Computed values

## Sr4AlSn3 [Pmm2, No. 25]
r2SCAN results
electronic DOS at the Fermi energy: 0.27 per eV per atom

## Pt2Se3S [P-3m1, No. 164]
r²SCAN+rVV10 results
exfoliation energy: 21.9 meV/Å²
E_exf: 85 meV per atom
monolayer ionization energy: 6.09 eV

## Sr2CaPuO6 [P21/c, No. 14]
r2SCAN results
μ_0M_s: 0.16 T

## tetragonal In(110) on monoclinic La2SiO5(10-1)
r²SCAN+rVV10 with HSE06 band edges results
remark: this method failed a lab check: a barrier's change between two metals on one substrate
n-type Schottky barrier: 2.51 eV
p-type Schottky barrier: 3.73 eV

## LiNp2MoO8 [Cmmm, No. 65]
r2SCAN results
convex hull distance ΔE_hull: 159 meV per atom
cohesion energy: 5.98 eV/atom
density ρ: 7.32 g/cc
formation energy per atom including spin-orbit coupling: -2.752 eV/atom

## C10H18Cl4CoN2O2 [P-1, No. 2]
HSE06 results
computed minimum direct band gap: 4.58 eV

## InGa5As4 [R3m, No. 160], hole transport
HSE06 with spin–orbit coupling results
Seebeck coefficient at 900 K and a carrier concentration of 1e+18 cm⁻³: -1 μV/K
Seebeck coefficient at 900 K and a carrier concentration of 1e+19 cm⁻³: -1 μV/K
Seebeck coefficient at 900 K and a carrier concentration of 1e+21 cm⁻³: 4 μV/K

## V2Cr3 [I4/mmm, No. 139], +1% (110) biaxial strain, out-of-plane dimension fixed
r2SCAN results
density of electronic states g(E) within roughly 0.2 eV on either side of the Fermi level: 0.667 states/eV per atom
E(ε) − E(0): 3.980 meV per atom
avg. in-plane stress (+ = tension): 5.121 GPa

## 6H-zinc monosulfide [P63mc, No. 186]
r²SCANh results
mean atomic volume: 19.6 A^3/atom
experimental value: ZnS (4-layer polytype, P63mc): volume = 19.81 Å³/atom (diffraction)

## SrPtP [P-6m2, No. 187]
r2SCAN results
ΔHf: -1.25 eV/atom

## In7GaP8 [F-43m, No. 216], (331) surface plane
r²SCAN+rVV10 results
remark: may be polar
surface energy per unit area: 1.04 J/m^2

## R-3m RbHoS2(10-14) on R-3c InBO3(10-11)
r²SCAN+rVV10 results
separation work: 0.929 J/m^2
shortest interfacial contact distance: 2.29 Å
interfacial dipole: -0.701 eV